Computed values

With r2SCAN+rVV10, we obtain for Al₂SeS₂ (I4₁md, tetragonal) (for T = 600 K) a cubic force at classical thermal amplitudes (% of harmonic) of 24, a percentage contribution of four-phonon processes to the scattering of heat-carrying phonons of 24 and a tunnelling contribution as a percentage of thermal conductivity of 7. With hybrid DFT (HSE06), we obtain for Ge₂Si (I4/mmm, tetragonal) (remark: doubtful: it includes the strain energy of another functional's geometry) a formation energy of 0.53 eV atom⁻¹. With DFT (r2SCAN), we obtain for TiPtNiZn (I4̄m2, tetragonal) (uniaxial ε_[100] = -2.25%, ε_⊥ = 0) (remark: doubtful: the average over energy may be far from the value at the Fermi level itself, and can even change the other way) an electronic DOS in a window of about ±0.2 eV centered on the Fermi energy of 0.455 states/eV per atom. With N12-SX, we obtain for MnFeS₂ (P4̄m2, tetragonal) (remark: doubtful) a net spin moment of 0.25 μ_B/atom. With DFT (r2SCAN), we obtain for MoRu₄Ni₃ (Pmm2, orthorhombic) an average volume per atom of 12.7 Å³/atom. Calculations on Cu₃Ge₁₅O₂₆ (Cm, monoclinic) with DFT (r2SCAN) yield an average volume per atom of 10.3 Å³/atom. Calculations on PdAuSn (I4mm, tetragonal) with HISS (remark: doubtful) yield an average Fermi velocity of 11.04 10⁵ m/s. With hybrid DFT (HSE06), we obtain for CaCo₂SiSb (I4mm, tetragonal) (under biaxial strain of +1.2% in the (001) plane) a lowest Γ-point phonon frequency excluding acoustic modes (imaginary reported as negative) of 165.7 cm^-1. With DFT (r2SCAN), we obtain for Ba₂Au₇Bi (P4̄m2, tetragonal) an absorption cross section per unit volume of a small sphere in water from 400 to 700 nm of 26 μm²/μm³ and an absorption cross section per unit volume of a small sphere in water from 700 to 1350 nm of 6.2 μm²/μm³. With r2SCAN+rVV10, we obtain for Hf–Mg–Sr–O–N glass (21.6 at.% Hf, 15.2 at.% Mg, 3.2 at.% Sr, 56.3 at.% O and 3.6 at.% N) (remark: a learned potential made the glass) a c_v (harmonic, 100 K) of 0.141 J g⁻¹ K⁻¹, a c_v (harmonic, 150 K) of 0.215 J g⁻¹ K⁻¹, a c_v (harmonic, 200 K) of 0.273 J g⁻¹ K⁻¹, a c_v (harmonic, 250 K) of 0.316 J g⁻¹ K⁻¹, a c_v (harmonic, 300 K) of 0.348 J g⁻¹ K⁻¹ and a c_v (harmonic, 400 K) of 0.387 J g⁻¹ K⁻¹. With r2SCAN+rVV10, we obtain for K2LiPaS4 (P2/m) a VBM-referenced center of mass of the occupied S 3p partial DOS of -1.41 eV. With DFT (r2SCAN), we obtain for AcPtSn2 (Cmcm) a L* value of 75, a CIELAB a* of 0.00, a b* (CIELAB color) of 1 and a C*_ab of 1. With r2SCAN+U, we obtain for Ni₂V₂O₇ (P2₁/c, monoclinic) a percentage of the positive CTE contribution offset by negative-Grüneisen modes at 300 K (r2SCAN+U) of 0.00 %, an α_V/3 (r2SCAN+U, full QHA, 300 K) of 6.9 ×10⁻⁶ K⁻¹ and a tensile modulus × squared mean CLTE (300 K, r2SCAN+U) of 6.8 J/(m³ K²). Calculations on Rb2CaCeO4 (P2/m) with DFT (r2SCAN) yield a bandgap pressure coefficient α_P of 9.1 meV/GPa, a theoretical band-gap deformation potential dE_g/d ln V of -0.68 eV, a theoretical logarithmic volume derivative of the minimum direct bandgap of -0.76 eV and a bulk modulus of elasticity of 74.9 GPa. Calculations on Ni3Se4O10Cl2 (C2/m) with r2SCAN+U yield an average volume per atom of 14.6 Å³/atom. With DFT (PBEsol), we obtain for wolframite-type InVO₄ (P2/c, monoclinic) (remark: without LO-TO splitting) a highest Γ-point phonon frequency of 805 cm^-1. Experiment gives InVO4 (Cmcm) a highest zone-centre phonon of 918 cm⁻¹ (Raman).